Simulation summary

Y2Pt4ZnGe3 (space group #115) was studied in DFT-r2SCAN, where its density of states at the Fermi level with spin-orbit coupling equals 0.46 per eV per atom.

amorphous Ta75Hf19La6 oxide was studied in r2SCAN with HSE06's shift (remark: a learned potential made the glass), where its theoretical E_Tauc equals 4.778 eV and its refractive index at 633 nm equals 2.063.

InCdGaF6 (space group #149) ((0001) in-plane biaxial strain of +1.2%) was studied in DFT-r2SCAN, where its lattice parameter along the a axis equals 5.674 Å, its c-axis length equals 5.518 Å, its crystallographic density Dx equals 4.435 g/cm^3, its average nearest-neighbor distance equals 2.038 Å, its minimum distance from Ga to its nearest neighbors equals 1.908 Å and its longest Ga–neighbour distance in the first coordination sphere equals 1.908 Å.

Ba3Sn2 (space group #96) was studied in DFT-r2SCAN, where its crystallographic density Dx equals 5.36 g/cm^3, its energy relative to the most stable decomposition products equals -3 meV per atom and its E_coh per atom equals 3.33 eV/atom.

RhNb3(PO4)6 (space group #146) was studied in DFT-r2SCAN, where its ΔEf equals -2.45 eV/atom.

La8InGa2 (space group #71) was studied in DFT-r2SCAN, where its magnitude of the Ga quadrupole coupling constant equals 15.0 MHz and its highest-frequency Ga NQR line equals 7.70 MHz.

TlPb2BrF4 (space group #123) was studied in DFT-r2SCAN, where its energy above the ground-state hull equals 48 meV per atom, its E_coh per atom equals 3.68 eV/atom, its crystallographic density Dx equals 7.46 g/cm^3 and its formation enthalpy with spin-orbit coupling equals -2.002 eV/atom.

Within DFT-r2SCAN, the (010) surface of LaYScAlO6 (space group Pc) is found to have a surface energy of 1.35 J/m^2.

Within r2SCAN with spin–orbit coupling, holes in the valence band of GaGeSb (space group #164) (remark: The undoped crystal's own electrons and holes change the coefficient by 10 μV/K or more up to 10²⁰ per cm³ at 300 K, up to 10²⁰ at 600 K and up to 10²⁰ at 900 K, and the second set's often at heavier doping and lower temperature too. Those values hang on the overlap, and on giving electrons and holes the same relaxation time. r2SCAN can close a real gap) is found to have a thermoelectric power at room temperature and a carrier density of 1e+20 cm⁻³ of 21 uV/K and a thermoelectric power at room temperature and a carrier density of 1e+21 cm⁻³ of 26 uV/K.

Within DFT-r2SCAN, Cu11Ga3 (space group Amm2) is found to have a Bader volume averaged over Cu sites of 11.8 Å^3 and a Bader volume averaged over Ga sites of 12.7 Å^3.

Ra3PbS4 (space group Pmmm) was studied in r2SCAN+rVV10 shifted to the HSE06 gap, where its theoretical absorption threshold measured from the band-gap energy equals 0.03 eV, its energy at which direct absorption first reaches 10 per micrometre equals 2.92 eV, its α at 589 nm (direct transitions only) equals 0.00 per μm and its ideal solar cell efficiency for a 0.5 μm thick absorber with direct absorption only equals 7.7 %.

Ba (space group #70) was studied in DFT-r2SCAN, where its mean atomic volume equals 65.8 Å3/atom. In the lab, Ba (Im-3m) shows a volume of 63.44 Å³/atom (300 K, diffraction).

Within DFT-r2SCAN, Sc12Ni6Te (space group #204) is found to have a crystallographic density Dx of 4.59 g/cm^3.

Within DFT-r2SCAN, La8Rh5Pd (space group I-4) is found to have a Fermi-level density of states of 0.62 per eV per atom.

Within DFT-r2SCAN, MgPdIr2O6 (space group #65) is found to have an ε1 at 633 nm of 5.7 and an absorptive part ε2 of the complex permittivity for 633 nm light of 3.0.

Within TASK, Ca5Ga6O14 (space group #36) is found to have a theoretical band gap of 5.19 eV.

Cu2CaGeTe4 (space group #121) ((100) in-plane biaxial strain of -1.6%) was studied in DFT-HSE06, where its lowest zone-center optical phonon frequency (negative if imaginary) equals 25.63 cm⁻¹.

Within DFT-r2SCAN, Ce2UNpN4 (space group #10) is found to have an average partial charge on cerium by Bader partitioning of 1.53 e, an average partial charge on uranium by Bader partitioning of 2.05 e, an average partial charge on neptunium by Bader partitioning of 1.83 e and an average partial charge on nitrogen by Bader partitioning of -1.74 e.

Within r2SCAN+rVV10 with HSE06 band edges, cubic manganese sulfide (100) covered by cubic NdHg(100) (remark: this method failed a lab check: a barrier's change between two metals on one substrate; 4f levels left out) is found to have an Ec − EF at the interface of 0.97 eV and an EF − Ev at the interface of 1.85 eV.

Within r2SCAN+U, W3O8 (space group #4) is found to have a largest atom-resolved magnetic moment of 0.84 μ_B, a magnetisation μ0M of 0.00 T and an E(lowest non-FM order) − E(FM) of -11 meV per magnetic atom.

Within DFT-r2SCAN, Fe2NiPt3 (space group P4/mmm) is found to have an average partial charge on iron by Bader partitioning of 0.78 e, an average partial charge on nickel by Bader partitioning of 0.39 e and an average partial charge on platinum by Bader partitioning of -0.65 e.

Within DFT-r2SCAN, Bi14WO24 (space group I4/m) is found to have a bulk modulus of 53 GPa.

Within r2SCAN+U, CoWO3F2 (space group Cmcm) is found to have a maximum integrated spin magnetization within an atomic sphere of 2.59 μ_B and an energy of the lowest competing magnetic order relative to the lowest altermagnetic order of -2.3 meV per magnetic atom.

Within DFT-r2SCAN, La2MgMnO6 (space group #14) is found to have a largest atom-resolved magnetic moment of 2.47 μ_B, a magnetisation μ0M of 0.00 T and an E(lowest non-FM order) − E(FM) of -5 meV per magnetic atom.

L12 Ni3Pt (space group #221) was studied in DFT-r2SCAN, where its volume-normalised absorption cross-section of a small spherical particle in water over 400–700 nm equals 13 μm²/μm³ and its volume-normalised absorption cross-section of a small spherical particle in water over 700–1350 nm equals 3.4 μm²/μm³.

Within DFT-r2SCAN, HfZr2Sn4Sb2 (space group #5) is found to have an imaginary part of the dielectric constant due to interband transitions at 0.5 eV of 65, an imaginary part of the dielectric constant due to interband transitions at 0.75 eV of 47, an imaginary part of the dielectric constant due to interband transitions at 1 eV of 39, an imaginary part of the dielectric constant due to interband transitions at 1.25 eV of 36, an imaginary part of the dielectric constant due to interband transitions at 1.5 eV of 33 and an imaginary part of the dielectric constant due to interband transitions at 2 eV of 30.

Tl4La3YS8 (space group R-3m) was studied in r2SCAN+rVV10, where its splitting of the top two valence bands equals 0.38 eV.

Within DFT-r2SCAN, Ca2Au2Al (space group #15) is found to have a Ca-site Vzz of 1.94 ×10²¹ V/m², a η of the EFG at Ca of 0.69, a magnitude of the Ca quadrupole coupling constant of 1.91 MHz, a highest-frequency Ca NQR line of 0.389 MHz, an Al-site Vzz of -1.09 ×10²¹ V/m² and a η of the EFG at Al of 0.54.

Within r2SCAN+D4, MgHgZnSSe2 (space group #9) is found to have an alloy formation enthalpy from the Imm2 parent compounds Mg2ZnSSe2 and Hg2ZnSSe2 of 1.342 meV per atom.

Within EAM (force field), CoAg2Cu2 (space group #139) ((001) in-plane biaxial strain of +2%) is found to have a strain energy of 1.836 meV per atom and an average in-plane normal stress (+ tensile, − compressive) of 0.912 GPa.

Sr2PbO4 (space group Pbam) was studied in DFT-r2SCAN, where its static εr equals 13.6.

ZrCo3Si2 (space group #12) was studied in DFT-r2SCAN, where its orbital-resolved DOS at EF for Zr 4d (eV⁻¹ per Zr atom) equals 0.39, its orbital-resolved DOS at EF for Co 3d (eV⁻¹ per Co atom) equals 0.51 and its orbital-resolved DOS at EF for Si 3p (eV⁻¹ per Si atom) equals 0.11.